DFT results

Y$_{2}$GeNbN$_{5}$ (space group #36) was studied in HSE06 + SOC, where its undoped electrical conductivity over relaxation time along the a axis at 600 K equals 0.00018 ×10¹⁸ per Ω m s, its undoped electrical conductivity over relaxation time along the a axis at 900 K equals 0.012 ×10¹⁸ per Ω m s, its conductivity-to-relaxation-time ratio (undoped, b direction, 600 K) equals 4.3e-05 ×10¹⁸ per Ω m s, its conductivity-to-relaxation-time ratio (undoped, b direction, 900 K) equals 0.0028 ×10¹⁸ per Ω m s, its intrinsic σ/τ along c at 600 K equals 9.2e-05 ×10¹⁸ per Ω m s and its intrinsic σ/τ along c at 900 K equals 0.0057 ×10¹⁸ per Ω m s.
Within HSE06, as a correction to r²SCAN+rVV10, the (001) surface plane of Cu$_{2}$MgGeTe$_{4}$ (space group #121) is found to have a surface IP (HSE06) of 5.05 eV and a depth of the HSE06 conduction band edge below the vacuum level at the most stable surface of 4.04 eV.
InGaP$_{2}$ (100) [zincblende (110)] on a Mg$_{2}$Ge (111) substrate was studied in r²SCAN+rVV10, where its work of interfacial separation equals 0.92 J/m^2, its d$_{min}$ (film–substrate) equals 2.46 Å and its interface dipole potential equals 1.49 eV.
The point defect Sb$_{Ga}$ in wurtzite gallium antimonide (at the allowed chemical potentials that minimize its formation energy) was studied in r²SCAN+rVV10 with HSE06 band edges (remark: further charges may be stable), where its defect formation energy ΔH$_{D}$,q (q = +2, E$_{F}$ = E$_{V}$) equals 1.21 eV, its defect formation energy ΔH$_{D}$,q (q = +1, E$_{F}$ = E$_{V}$) equals 1.31 eV and its defect formation energy ΔH$_{D}$,q (q = 0, E$_{F}$ = E$_{V}$) equals 1.65 eV.
N (space group P42/mnm) (at 2 GPa) was studied in rVV10, where its m$_{e}$* equals 1.00 m0.
Within WC, a neutral Ti vacancy (next to 2 C and 4 O) in Ti4CO5 (space group P-1) (30-atom cell) is found to have an average DOS within approximately ±0.4 eV of the Fermi level of 0.257 states/eV per atom.
Within r²SCAN+rVV10 with HSE06 band edges, Fm-3m LaSe(100) on P63mc GaN(10-10) (remark: this method failed a lab check: a barrier's change between two metals on one substrate) is found to have an n-type SBH of 0.86 eV and a p-type SBH of 2.34 eV.
Ga4SnO7 (space group Pmn21) was studied in r2SCAN meta-GGA, where its largest linear electro-optic coefficient equals 2.59 pm/V, its largest product of the cubed refractive index and the Pockels coefficient equals 17.0 pm/V and its maximum electro-optic figure of merit n³r/ε (ε along the field) equals 1.97 pm/V.
Within PET-MAD-S 1.6 (machine-learned potential), Zr2TiZn (space group P42/mmc) is found to have an isotropic shear modulus μ (Hill approximation) of 40.29 GPa, a Hill Young's modulus E$_{H}$ of 105.6 GPa, a C$_{11}$ of 160.8 GPa, a C$_{12}$ of 60.05 GPa, a C$_{13}$ of 59.56 GPa and a C$_{33}$ of 153.8 GPa.
Within HSE06 hybrid DFT, the point defect V$_{Sm}$ in K$_{3}$Sm(PO$_{4}$)$_{2}$ (space group #11) (remark: By its imaginary polar vibration the perfect crystal would distort at 0 K, and these numbers are for the undistorted form; 4f levels left out) is found to have a transition level ε(-2/-3) measured from the VBM of 1.49 eV and a transition level ε(-2/-3) measured down from the CBM of 5.35 eV.
Within r2SCAN meta-GGA, RuRhGaGe (space group F-43m) is found to have a plasma energy of 3.47 eV, a √⟨v_F²⟩ of 4.79 ×10⁵ m/s and a product of electrical resistivity ρ and carrier mean free path λ of 26.8 ×10⁻¹⁶ Ω m².
Within r2SCAN meta-GGA, Sc$_{4}$SnN$_{2}$S (space group #187) is found to have a computed band gap with SOC of 0.00 eV.
NaCdPSe$_{4}$ (space group #82) was studied in r²SCAN+rVV10 shifted to the HSE06 gap, where its E$_{onset}$ (direct absorption, α = 1/μm) equals 3.28 eV, its computed optical absorption onset relative to E$_{g}$ equals 0.31 eV, its E$_{onset}$ (direct absorption, α = 10/μm) equals 3.69 eV, its 589 nm absorption coefficient due to k-conserving transitions equals 0.00 per μm and its theoretical maximum power conversion efficiency of a 0.5 μm thick solar cell from direct absorption equals 2.2 %.
SrMnSi$_{2}$O$_{6}$ (space group #15) was studied in r²SCAN+U, where its K/G equals 1.92, its longitudinal acoustic velocity equals 6.96 km s⁻¹, its shear wave velocity equals 3.86 km s⁻¹, its mean acoustic wave velocity equals 4.30 km s⁻¹, its θ$_{D}$ equals 557 K and its minimum lattice contribution to the thermal conductivity equals 1.5 W/(m K).
Within r²SCAN+rVV10, the (11$\bar{2}$0) surface plane of ordered CrTa$_{0.5}$Nb$_{0.5}$C$_{2}$ (space group #166) (thickness t = 4.6 Å) (remark: doubtful: it includes the strain energy of another functional's geometry) is found to have a surface energy γ of 3.78 J/m^2.
Within DFT (PBEsol), ordered In$_{4.5}$Ga$_{0.5}$Pb (space group #123) ((010) in-plane biaxial strain of +0.5%) is found to have an average DOS within approximately ±0.4 eV of the Fermi level of 0.477 states/eV per atom, a strain energy E$_{s}$ of 0.353 meV atom⁻¹ and an average in-plane normal stress (+ tensile, − compressive) of 0.429 GPa.
The point defect V$_{Cd}$ in ordered Mg$_{0.2}$Cd$_{0.8}$Se (space group #82) was studied in r²SCAN+rVV10 with HSE06 band edges, where its zero-phonon line (ZPL) for electron capture at q = -1 equals 0.84 eV, its Franck-Condon shift d$_{FC}$ for capture of an electron by a center of charge -1 equals 0.49 eV, its average phonon energy for electron capture in charge state -1 equals 18 meV, its Huang–Rhys factor (lower bound) for electron capture in the -1 charge state equals 27.3 and its classical electron capture barrier ΔE$_{b}$ (initial charge -1) equals 0.06 eV.
Sr$_{2}$LaZn$_{2}$ (space group #127) was studied in r2SCAN meta-GGA, where its 11 component of the elastic stiffness tensor in Voigt notation equals 46.1 GPa, its 12 component of the elastic stiffness tensor in Voigt notation equals 26.0 GPa, its 13 component of the elastic stiffness tensor in Voigt notation equals 16.6 GPa, its 33 component of the elastic stiffness tensor in Voigt notation equals 51.1 GPa, its 44 component of the elastic stiffness tensor in Voigt notation equals 22.1 GPa and its 66 component of the elastic stiffness tensor in Voigt notation equals 15.1 GPa.
YBO$_{2}$Se (space group #36) was studied in B1WC, where its computed band gap equals 3.37 eV. As measured, it has a band gap of 3.45 eV (optical).
Eu$_{2}$FeSbO$_{6}$ (space group #12) was studied in HSE06 hybrid DFT, where its computed spin-resolved band gap (one channel) equals 3.80 eV.
Within HSE06 hybrid DFT, Ga2Si2O7 (space group C2/m) is found to have a computed band gap of 5.73 eV.
Within HSE06+BSE, C$_{2}$H$_{6}$Zn (space group #14) is found to have a binding energy E$_{b}$ of the lowest-energy direct exciton of 1.455 eV, an excitation energy of the lowest-lying bright excitonic state of 4.653 eV and a refractive index n at 589 nm with electron-hole interaction of 1.859.
ordered Mg$_{0.5}$Zn$_{0.5}$Ag$_{2}$SiS$_{4}$ (space group #38) was studied in DFT (PBEsol), where its isotropic aggregate V$_{P}$ equals 4.793 km s⁻¹, its isotropic aggregate V$_{S}$ equals 2.165 km s⁻¹ and its Debye temperature from elastic wave velocities equals 265.1 K.
TlOsO3 (space group R-3) was studied in r²SCAN+rVV10, where its electron DOS mass m$_{de}$ equals 16 m0, its effective conduction band density of states (300 K) equals 1.6e+21 cm^-3, its energy separation to the next conduction band of the same spin equals 0.09 eV, its hole eff. mass equals 1.8 m0, its m$_{dh}$* equals 5.6 m0 and its N$_{V}$ (300 K) equals 3.3e+20 cm^-3.